First-principles data

According to r2SCAN + spin-orbit coupling, C16H13BrO2 [P21] has a spin splitting ΔEVB of 3 meV, a valence-band spin-splitting strength αv of 0.06 eV Å and a conduction-electron spin splitting of 0.00 meV.
At the HSE06 + spin-orbit coupling level, the In0.3125Ga0.6875As0.75Sb0.25/GaSb0.4375As0.5625 heterojunction, pseudomorphic on InP(001) shows a barrier height for electrons going from In0.3125Ga0.6875As0.75Sb0.25 to GaSb0.4375As0.5625 of 0.274 eV, a barrier height for holes going from In0.3125Ga0.6875As0.75Sb0.25 to GaSb0.4375As0.5625 of -0.0788 eV, a theoretical band gap of In0.3125Ga0.6875As0.75Sb0.25 of 0.495 eV and a theoretical band gap of GaSb0.4375As0.5625 of 0.690 eV.
At the TASK level, Mg2C [Fm-3m] shows a theoretical VBM–CBM gap of 1.35 eV.
According to r2SCAN meta-GGA, GdHfN2 [R-3m] has a maximum local moment m_max of 6.91 Bohr magnetons, a volume magnetization μ0M of 0.00 T, a Fermi-level spin polarization magnitude of 0.00 % and an energy change from FM to the most stable non-FM ordering of -5 meV per magnetic atom.
In the lab, unstrained CdTe (F-43m) shows a volume of 34.01 Å³/atom (diffraction). At the bond-order (force field) level, hexagonal CdTe ((10-10)-plane biaxial strain: -0.8%) shows a mean atomic volume of 33.8 A^3/atom.
At the r2SCAN meta-GGA level, a vacancy of As next to interstitial H in zinc-blende AlAs [F-43m] shows a metastable (+2/+1) level relative to the valence band maximum of 0.78 eV and a metastable (+1/0) level relative to the valence band maximum of 0.55 eV.
At the r2SCAN + spin-orbit coupling level, LaYO2 [R-3m] (remark: The undoped crystal's own electrons and holes change the coefficient by 10 μV/K or more up to 10²⁰ per cm³ at 300 K, up to 10²¹ at 600 K and up to 10²¹ at 900 K, and the second set's often at heavier doping and lower temperature too. Those values, of which some even have their sign reversed, hang on the overlap, and on giving electrons and holes the same relaxation time. r2SCAN can close a real gap. HSE06 gives these bands no gap) shows an intrinsic thermopower at 300 K of -13 μV/K, an intrinsic thermopower at 600 K of -18 μV/K and an intrinsic thermopower at 900 K of -16 μV/K.
At the r2SCAN meta-GGA level, the SrTi(PO4)2(101) surface [C2/m] (outermost layer 2 O, subsurface 2 O and P) shows an energy of occupied surface states above the valence band maximum of 0.49 eV, an energy of the lowest unoccupied surface state below the CBM of 0.10 eV and a direction-averaged surface stress (tensile positive) of 2.2 N/m.
According to r2SCAN+rVV10, In2S [R-3m] (remark: metallic, and in good metals electrons carry most of the heat) has a B/G of 2.79, a longitudinal wave velocity of 3.23 km s⁻¹, a speed of sound (transverse waves) of 1.59 km s⁻¹, a mean sound speed of 1.79 km s⁻¹, a Debye temperature of 183 K and a minimum lattice thermal conductivity κ_min of 0.42 W/(m K).
According to r2SCAN+rVV10 with HSE06 band edges, ScTe(10-11) on top of BAs(110) (remark: this method failed a lab check: a barrier's change between two metals on one substrate) has an electron injection barrier of 1.42 eV and a hole injection barrier of 0.336 eV.
According to r2SCAN+rVV10, TaO2I [Cmcm] has a dNN(Ta–O) of 1.93 Å and a dNN(Ta–I) of 2.95 Å.
According to r2SCAN meta-GGA, RaMnH9 [P63/mmc] has an electron band mass of 1.30 m₀.
According to r2SCAN+U, ZnCo4O8 [C2/m] (T = 300 K) has a 50% quantile of the κL-weighted phonon frequency distribution for a 100 nm grain size of 184 cm⁻¹ and a 90% quantile of the κL-weighted phonon frequency distribution for a 100 nm grain size of 371 cm⁻¹.
At the r2SCAN meta-GGA level, IrCoCu2Al6 [P-3m1] (ordered P-3m1 structure with 0% unlike-atom pairs) shows an E_form of -0.52 eV/atom.
At the r2SCAN meta-GGA level, SrCu2Al2 [I4/mmm] shows a mean atoms-in-molecules (AIM) basin volume for Sr of 18.5 Å³, a mean atoms-in-molecules (AIM) basin volume for Cu of 25.3 Å³ and a mean atoms-in-molecules (AIM) basin volume for Al of 13.3 Å³.
At the PET-OMAD-S (machine-learned potential) level, ordered Ga0.6In0.4Bi [I-4m2] shows a C44 of 21.54 GPa, a Poisson's ratio νH in the Hill approximation of 0.320, a polycrystalline longitudinal sound velocity of 2.829 km s⁻¹, a transverse sound velocity vt of the polycrystalline aggregate of 1.455 km s⁻¹ and a Debye characteristic temperature from elastic data of 149.6 K.
At the PBEsol+DMFT level, HfNbIr6 [Fm-3m] shows a long-time d-shell moment in the paramagnet (maximum over sites) of 0.000 Bohr magnetons, a largest instantaneous d-shell magnetic moment of 1.695 Bohr magnetons and a quasiparticle mass enhancement factor m*/mb of 1.004.
At the HSE06+D3 level, H5NF2 [Imm2] shows a lowest Γ-point phonon frequency excluding acoustic modes (imaginary reported as negative) of 98.03 cm⁻¹.
At the HSE12s level, LuIrSi3 [I4mm] shows a theoretical VBM–CBM gap of 0.00 eV.
According to HSE06 hybrid DFT, MgGe3Br8 [R-3m] has a theoretical VBM–CBM gap of 3.23 eV.
According to DFT-LDA, Ir4Cu3Ni [Fmm2] (remark: doubtful: it includes the strain energy of another functional's geometry) has a formation energy referenced to the Pmmn phases of IrNi and IrCu of 10.35 meV/atom.
According to DFT (PBEsol), ordered Sr2As0.5P0.5 [Cmcm] has an E_form of -0.85 eV/atom.
According to r2SCAN meta-GGA, double perovskite Sr2CeIrO6 has a magnetic moment of 0.10 μB/atom.
At the r2SCAN+rVV10 with HSE06 band edges level, AgAlTe2(103) with a BiOI(001) overlayer shows a barrier height for holes going from BiOI to AgAlTe2 of -1.52 eV.